Computed values

- Ba3SeS2 (P-3m1, No. 164): r2SCAN and r2SCAN+rVV10 static dielectric constant 12
- Ir3AgS6 (C2/m, No. 12): hybrid DFT (HSE06) static dielectric constant 10
- Sc2YGaN4 (C2/m), on the lattice of Sc2InGaN4: DFT (r2SCAN) static dielectric constant 82
- Hf2SrF10 (C2/c, No. 15): DFT (r2SCAN) static dielectric constant 8
- ThSrI6 (R-3, No. 148): DFT-PBEsol static dielectric constant 9
- zinc-blende AlN, uniaxial strain ∥ [110]: -2%: DFT-PBEsol static dielectric constant 8; vs expt.: AlN (F-43m): static permittivity = 8.07 (film, from the ellipsometric dielectric function)
- ZnBaP2O7 (P-1, No. 2): revPBE static dielectric constant 11
- Zn2SiO4 (Cmc21, No. 36): DFT-PBEsol static dielectric constant 21; vs expt.: Zn2SiO4 (willemite, R-3): static permittivity = 6.6 (ceramic, microwave frequency)
- Pb2KCsAs2 (P3m1, No. 156): DFT-PBEsol (remark: doubtful) static dielectric constant 15
- Ba2Ag2AsP (P-6m2): r2SCAN and r2SCAN+rVV10 static dielectric constant 22
- Cu2La2O2SeS (P4mm, No. 99): DFT (r2SCAN) static dielectric constant 20
- AuNa4HCl2 (P2/m, No. 10): r2SCAN+D3(BJ)-ATM static dielectric constant 12